Computed values

| Compound | Symmetry | System | measured | Theory | Remark | Result |
|---|---|---|---|---|---|---|
| CaOSZn | P63mc | - | density = 3.66 g/cm³ (hexagonal, calculated from lattice parameters) | r2SCAN | - | density ρ 3.69 g/cm3; formation energy with respect to competing phases 8 meV atom⁻¹ |
| O4Tl3V | R3m | - | - | r2SCAN | - | net spin moment 0.00 μB/atom |
| BGaPSb | P3m1 | biaxial ε∥ = +3%, (0001) plane | - | GLLB-SC | - | calculated energy band gap 0.72 eV |
| CuLuSi | P-6m2 | - | - | r2SCAN | - | electrical resistivity at 300 K 29.6 uOhm cm |
| RbAuSnTe3 | P4cc | - | - | r2SCAN+rVV10 | - | G 9 GPa; Young's modulus 24 GPa |
| HInO2 | Pmn21 | - | - | PBEsol | - | bulk modulus B 137 GPa |
| O3Pb2 | R-3 | - | - | r2SCAN | - | net spin moment 0.00 μB/atom |
| MgZn3F8 | Immm | - | - | PBEsol | doubtful | mh* (harmonic average over directions) 1.940 m₀ |
| As2K2O6Th | R-3m | - | - | HSE06, on the structure from r2SCANh | - | high-frequency dielectric constant (HSE06) 3.19 |
| D022 TaAl3 | I4/mmm | - | - | PBEsol | - | lowest zone-center optical phonon frequency (negative if imaginary) 162.7 cm⁻¹ |
| AlF6Lu | P21/c | - | - | r2SCAN | - | volume per atom 14.4 Å³/atom |
| CdS2Zn | P-4m2 | biaxial ε∥ = +1.2%, (001) plane | - | PBE+D3(BJ) | - | lowest zone-center optical phonon frequency (negative if imaginary) 54.65 cm⁻¹ |
| stannite-type CuInSe4Zn2 | - | - | - | r2SCAN+rVV10 | - | net spin moment 0.00 μB/atom |
| Cs2F5HgRb | Cmmm | - | - | r2SCAN | - | density ρ 5.12 g/cm3; formation energy with respect to competing phases 27 meV atom⁻¹; atomization energy per atom 3.26 eV atom⁻¹ |
| HfPd2Ga | Fm-3m | - | - | PET-OMAD-S (machine-learned potential) | - | lowest zone-center optical phonon frequency (negative if imaginary) 87.12 cm⁻¹ |
| Ti2N2IBr | Pmm2 | - | - | r2SCAN+D4 | - | calculated energy band gap 0.12 eV |
| AlInN3Sc | P3m1 | - | - | PBEsol | - | lowest zone-center optical phonon frequency (negative if imaginary) 131.9 cm⁻¹; orientationally averaged electronic relative permittivity εr,∞ 8.224; lattice thermal conductivity (κxx + κyy + κzz)/3 at 300 K 9.008 W/m-K; lattice thermal conductivity perpendicular to the c axis at 300 K 9.698 W/m-K; lattice thermal conductivity κL along c at 300 K 7.627 W/m-K; average κL at 300 K (isotopically pure) 9.013 W/m-K |
| TiNb3 | P4/mmm | - | - | PBEsol | - | direction-averaged ρλ 4.589 10⁻¹⁶ Ω m²; resistivity–mean free path product in the basal plane 4.292 10⁻¹⁶ Ω m²; ρ0λ along c 5.328 10⁻¹⁶ Ω m²; Voigt-Reuss-Hill Poisson ratio ν_VRH 0.453 |
| rhombohedral InSe | - | ultrathin sheet, 1 ML | - | SevenNet-0+D3(BJ) (machine-learned potential) | - | cleavage energy Ecl 0.28 J/m^2 |
| BN | F-43m | at 6 GPa | BN (F-43m) at ambient pressure: C12 = 190 GPa; BN (cubic, F-43m) at ambient pressure: shear modulus = 409 GPa, Young's modulus = 850 GPa (polycrystal, bulk, 100 nm indent depth, nanoindentation), C11 = 820 GPa (298 K) | PBEsol | - | mh* (harmonic average over directions) 0.517 m₀; GH 398.7 GPa; Young's modulus (Voigt–Reuss–Hill average) 901.9 GPa; elastic modulus C11 819.7 GPa; elastic modulus C12 201.2 GPa |
| C2VW | P-6m2 | - | - | RPBE | - | mean density of states in a window of roughly ±0.2 eV centred on EF 0.509 states/eV per atom; average vF 4.725 10⁵ m/s |
| AlGaN2 | P3m1 | biaxial ε∥ = +2%, (11-20) plane | Al0.5Ga0.5N (alloy, P63mc): electron mobility = 74 cm²/(V s) (film, 4.4e+18 carriers per cm³, n-type, Si-In co-doped); Al0.5Ga0.5N (alloy, wurtzite, P63mc): hole mobility = 2.7 cm²/(V s) (film, 2.2e+17 carriers per cm³, p-type, Mg-doped, on AlN/sapphire template) | PBEsol on HSE06 bands + spin-orbit coupling | - | μn (directional avg., T = 300 K) 1187 cm²/(V s); average in-plane electron mobility at 300 K (strain plane) 1189 cm²/(V s); μn (300 K, normal to strain plane) 1185 cm²/(V s); hole mobility μh at 300 K (averaged over directions) 87.45 cm²/(V s); hole mobility at 300 K averaged over directions in the strained plane 28.85 cm²/(V s); out-of-plane hole mobility at 300 K (normal to the strain plane) 204.6 cm²/(V s) |
| TaW2 | I4/mmm | - | - | PBEsol | - | enthalpy of formation -0.12 eV atom⁻¹ |
| F6Na3Sc | Fm-3m | - | F6Na3Sc (β, P21/c): density = 2.87 g/cm³ (X-ray density, X-ray diffraction) | r2SCAN | - | density ρ 2.66 g/cm3; formation energy with respect to competing phases 118 meV atom⁻¹; atomization energy per atom 4.65 eV atom⁻¹ |
| BaC2CdO6 | R-3c | - | - | an optimally tuned hybrid (PBE-based, with a spin-orbit correction) | - | calculated direct–fundamental bandgap difference (optimally tuned hybrid functional) 0.19 eV |
| O4RhSb | P-421m | - | - | r2SCAN | - | electronic contribution to the dielectric constant from r2SCAN 6.48 |
| β-BW | - | - | resistivity = 25 μΩ cm (β, orthorhombic Bf CrB-type) | PBEsol | - | electrical resistivity at 300 K 13.3 uOhm cm |
| Mg3PbSe4 | P-43m | - | - | PBEsol | - | lowest zone-center optical phonon frequency (negative if imaginary) 45.10 cm⁻¹; orientationally averaged electronic relative permittivity εr,∞ 5.985; lattice thermal conductivity (κxx + κyy + κzz)/3 at 300 K 1.603 W/m-K; average κL at 300 K (isotopically pure) 1.629 W/m-K; mean long-wavelength refractive index 2.446; birefringence Δn (ne − no) 0.000 |
| Ba7NiIn2 | Imm2 | - | - | r2SCAN | - | net spin moment 0.00 μB/atom |
| MoS4W | P-3m1 | biaxial ε∥ = -0.5%, (0001) plane | unstrained Mo0.5W0.5S2 (alloy, 2H, P63/mmc): smallest direct gap = 1.94 eV (80 K, reflectance spectroscopy) | HSE06@PBE | - | calculated minimum vertical band gap 2.297 eV |
| MnO6Sr2W | P21/c | - | - | PBE | - | enthalpy of formation -2.46 eV atom⁻¹ |
| YbAuAs | P63/mmc | - | - | r2SCAN | - | volume per atom 21.7 Å³/atom |